When Lu2O3 (No. 206) is calculated with HSE06+D3, the E_form is -3.76 eV/atom. When it is measured, the formation enthalpy is -1878.2 kJ/mol (cubic, 298 K).

When AlNi2SbTi2 (No. 122) is calculated with r2SCAN, the electron occupation of the 5s subshell per antimony atom is 1.6, the antimony 5s band centre (filled states only, valence band top at zero) is -10.08 eV, the electron occupation of the 5p subshell per antimony atom is 3.8 and the antimony 5p band centre (filled states only, valence band top at zero) is -3.48 eV.

When Ba6AuP2N (P21/c) is calculated with r²SCAN+rVV10, the electron occupation of the 5p subshell per barium atom is 6.0, the barycentre of the filled part of the Ba 5p band referenced to the Fermi energy is -14.18 eV, the electron occupation of the 5d subshell per gold atom is 9.8, the barycentre of the filled part of the Au 5d band referenced to the Fermi energy is -4.87 eV, the electron occupation of the 3p subshell per phosphorus atom is 4.8 and the barycentre of the filled part of the P 3p band referenced to the Fermi energy is -2.05 eV.

We ran r²SCAN-L on FeAlO4 (I41md) (remark: not the ground state) and found that its highest spin magnetic moment among all atomic sites is 2.034 μ_B.

When SrCa7Mn6Ti2O22 (P1) is calculated with HSE06, the calculated bandgap is 0.00 eV.

When Sc3Au4In (P4/mmm) is calculated with r2SCAN, the reflectance dip wavelength is 460 nm and the reflectance at the dip is 39 %.

When Fe3Ga (No. 71) is calculated with TM, the density of states N(E) averaged over approximately E_F ± 0.2 eV is 0.554 states/eV per atom, the average Fermi velocity is 3.888 10⁵ m/s, the spin polarization near the Fermi level is -21.26 % and the highest spin magnetic moment among all atomic sites is 2.423 μ_B. Experiment gives Fe3Ga (Fm-3m) an ordered moment of 1.7 μB (for Fe).

We ran r2SCAN on Hg2N3Ti4 (No. 164) and found that its average surface energy γ_avg of the Wulff particle is 0.97 J/m2, its fraction of the Wulff shape covered by the predominant {hkl} family is 65 %, its flatness of the equilibrium crystal habit is 1.62, its elongation of the Wulff shape is 1, its Wulff shape sphericity Ψ is 0.82 and its formation energy ΔE_f for a 5 nm crystallite is -1.228 eV/atom.

When N-site S (S_N) in cubic N4Zr3 is calculated with a hydrogen-like model (on r²SCAN's band mass) (remark: a hydrogen-like estimate), the donor depth below E_c is 0.00 eV and the depth of the defect's deepest level from the nearer band edge is 0.00 eV.

When a dilute Al impurity in Cu7Ni (No. 225) is calculated with r2SCAN (remark: it replaces Cu; with a chemical potential of 0.0 eV for the replaced atom), the enthalpy of dissolution of the solute from its elemental form is -1.11 eV.

When BaCu3 (No. 166) is calculated with r2SCAN, the σ_abs/V for a small spherical nanoparticle in water at λ = 400–700 nm is 23 μm²/μm³ and the σ_abs/V for a small spherical nanoparticle in water at λ = 700–1350 nm is 6.8 μm²/μm³.

We ran r²SCAN+U on Ba4CoNbO8 (No. 65) and found that its Nb rms displacement from equilibrium along a, ⟨u_a²⟩^(1/2), at 298 K is 0.061 Å, its rms vibrational amplitude of Nb in the b direction at 298 K is 0.067 Å, its √⟨u_c²⟩ of Nb at 298 K is 0.061 Å, its O rms displacement from equilibrium along a, ⟨u_a²⟩^(1/2), at 298 K is 0.095 Å, its rms vibrational amplitude of O in the b direction at 298 K is 0.087 Å and its √⟨u_c²⟩ of O at 298 K is 0.094 Å.

We ran HSE06 on cubic diamond (C) (remark: without LO-TO splitting) and found that its highest phonon wavenumber at q = 0 (without LO–TO splitting) is 1372 cm-1. Experimentally, it has a highest zone-centre phonon of 1332 cm⁻¹ (diamond, single crystal, T2g, Raman).

We ran PBEsol+DMFT on Mo3N5Ta2 (No. 187) and found that its calculated bandgap is 0.00 eV.

We ran r2SCAN on As2CuSc (No. 129) and found that its reflectance dip wavelength is 520 nm and its reflectance at the dip is 48 %.

We ran r2SCAN on AgZn4Ga5 (C2/m) and found that its ⟨q_Bader⟩(Ag) is -0.30 e, its ⟨q_Bader⟩(Zn) is 0.07 e and its ⟨q_Bader⟩(Ga) is 0.00 e.

When the (100) surface of EuOsSi2 (P21/m) is calculated with r2SCAN, the specific surface energy is 1.36 J/m2.

We ran r2SCAN on Mn3Pt12Si (P4/mmm) and found that its Si quadrupolar asymmetry parameter η_Q is 0.00.

When Au4MgSnZn2 (No. 166) is calculated with r2SCAN, the σ_abs/V for a small spherical nanoparticle in water at λ = 400–700 nm is 10 μm²/μm³ and the σ_abs/V for a small spherical nanoparticle in water at λ = 700–1350 nm is 1.7 μm²/μm³.

When BaBr2 (101)/MgSiN2 (100) is calculated with r²SCAN+rVV10 with HSE06 band edges, the barrier height for holes going from BaBr2 to MgSiN2 is -0.48 eV and the barrier height for electrons going from MgSiN2 to BaBr2 is -0.88 eV.

We ran r2SCAN on C15 Ir2Lu and found that its σ_abs/V for a small spherical nanoparticle in water at λ = 400–700 nm is 11 μm²/μm³ and its σ_abs/V for a small spherical nanoparticle in water at λ = 700–1350 nm is 3.3 μm²/μm³.

We ran r²SCAN+rVV10 shifted to the HSE06 gap on Na2CaZn2Se4 (C2/m) and found that its principal refractive index at 589 nm (axis nearly normal to the ab plane) is 2.35, its b-axis refractive index at 589 nm is 2.40 and its refractive index at 589 nm for light polarized at 9° to a is 2.41.

When Hf7O16Si (No. 1) is calculated with HSE06, the calculated bandgap is 6.10 eV.

We ran r2SCAN on La6Cu2Sn7 (C2/m) and found that its elastic constant C46 is -11.6 GPa.